F2I2Ir in Cmmm / rev-vdW-DF2 / atomic volume 20.4 A^3/atom
ordered KI0.25Cl0.75 in Pm-3m / PET-OMAD-S (machine-learned potential) / transverse wave speed cT in a polycrystalline solid 1.893 km/s / θD^el 193.3 K
K2PdO2 in Immm / r2SCAN+rVV10 / mass per unit volume 4.56 g/cm³ / energy relative to competing phases -88 meV per atom / cohesion energy 3.63 eV atom⁻¹; vs measured: density = 4.436 g/cm³ (X-ray density, X-ray diffraction)
C4KN3 in P-6m2 / r²SCAN / formation energy per atom 0.03 eV atom⁻¹
ordered Ti0.5Hf0.5C in P4/mmm / GGA-PBEsol / mass per unit volume 9.325 g/cm³ / average nearest-neighbor distance 2.228 angstrom / cell length a 3.163 angstrom / unit-cell parameter c 4.457 angstrom / mean distance between the hafnium site and the 6 closest atoms 2.234 angstrom
YZrSe2 in R-3m / r²SCAN / atomic volume 22.2 A^3/atom
Li2NaSb in Fm-3m / r²SCAN / magnetization M 0.00 μB per atom
Cd3SnSe5 in C222 / a fit to the RPA's screening (on r2SCAN's bands) / range-separation parameter μ 1.17 Å⁻¹
GaSiSe3 in R-3 / HSE06+D3 / computed smallest direct band-gap energy Eg,dir 2.13 eV / mass per unit volume 5.14 g/cm³ / energy relative to competing phases 36 meV per atom
CdCl2 in R-3m / HSE06+D3 / computed smallest direct band-gap energy Eg,dir 5.12 eV / mass per unit volume 4.16 g/cm³; vs measured: band gap = 6.4 eV (single crystal, near-normal-incidence reflectance), density = 4.08 g/cm³
BiCu7Sn in P4/nmm / r²SCAN / atomic volume 15.5 A^3/atom
Cl2Zr in C2/m / r2SCAN+rVV10 / magnetization M 0.00 μB per atom
ordered W0.5Mo0.5GeSi in Cm / PET-OMat-S (machine-learned potential) / formation energy per atom -0.19 eV atom⁻¹
CuAu-ordered Ga0.5Al0.5N / GGA-PBEsol / cell length a 3.142 angstrom / unit-cell parameter c 4.423 angstrom / mass per unit volume 4.744 g/cm³ / average nearest-neighbor distance 1.908 angstrom
PTaV in Pnma / r²SCAN / solar absorptance of a flat surface 39 % / localized surface plasmon resonance quality factor −ε1/ε2 at 633 nm 0.01 / reflectance (633 nm) 57 % / daylight transmittance at a film thickness of 10 nm 21 % / ΔR between polarizations at 633 nm 3 points
AsPd8Pt in C2/m / GGA-PBE / magnetization M 0.00 μB per atom